RhSbSe [Pca2₁, #29] by r2SCAN -> electrons per atom (filled shells, Se 4p) 4.4, band centre from the valence band top (filled shells, Se 4p) -3.46 eV
BaGaAsO [P6₃mc, #186], holes by r²SCAN with spin–orbit coupling -> Seebeck coefficient at 600 K (doping 1e+18 per cm³) 539 μV/K, Seebeck coefficient at 600 K (doping 1e+19 per cm³) 346 μV/K, Seebeck coefficient at 600 K (doping 1e+20 per cm³) 188 μV/K, Seebeck coefficient at 600 K (doping 1e+21 per cm³) 77 μV/K
CaRhAs [P-62m] by r2SCAN -> volume 18.4 Å³ per atom
Ca₂Ir₃O₈ (calcium iridium oxide) [R3̄m, #166], no spin by r2SCAN -> volume 13.0 Å³ per atom
vanadium digermanide (VGe₂) [Fddd, #70] by PBEsol -> reflectance at 589 nm 47.87 %, refractive index at 589 nm 4.241, extinction coefficient at 589 nm 2.253, refractive index at 193 nm 1.363, extinction coefficient at 193 nm 3.336
WMoO6 [R3m], -0.5% biaxial strain in the (0001) plane by HSE06+BSE -> binding energy of the lowest direct exciton 0.578 eV, refractive index at 589 nm with excitons 2.423
Ca6Sc2O [Fm-3m] by PBEsol -> volume 29.8 Å³ per atom
TlGaO3 [P63/mmc] by r2SCAN -> volume 12.3 Å³ per atom
K₃BP₂ [C2/c, #15], conduction-band electrons by r²SCAN with spin–orbit coupling -> Seebeck coefficient at 600 K (doping 1e+18 per cm³) -627 μV/K, Seebeck coefficient at 600 K (doping 1e+19 per cm³) -430 μV/K, Seebeck coefficient at 600 K (doping 1e+20 per cm³) -238 μV/K
rock-salt zinc telluride [Fm3̄m, #225] by r2SCAN -> volume 23.5 Å³ per atom; vs measured: ZnTe (F-43m): volume 28.08 Å³/atom (diffraction)
B₆C [R3̄m, #166], at 300 K by r2SCAN -> lattice thermal conductivity within one 100 nm grain (a) 47 W/(m K), lattice thermal conductivity within one 100 nm grain (b) 47 W/(m K), lattice thermal conductivity within one 100 nm grain (c) 30 W/(m K)
K₂PuPd₃H₁₂ (potassium plutonium palladium hydride) [R3̄m, #166] by r2SCAN -> electrons per atom (filled shells, Pd 4d) 9.1, band centre from the Fermi level (filled shells, Pd 4d) -4.17 eV, electrons per atom (filled shells, H 1s) 1.2, band centre from the Fermi level (filled shells, H 1s) -5.05 eV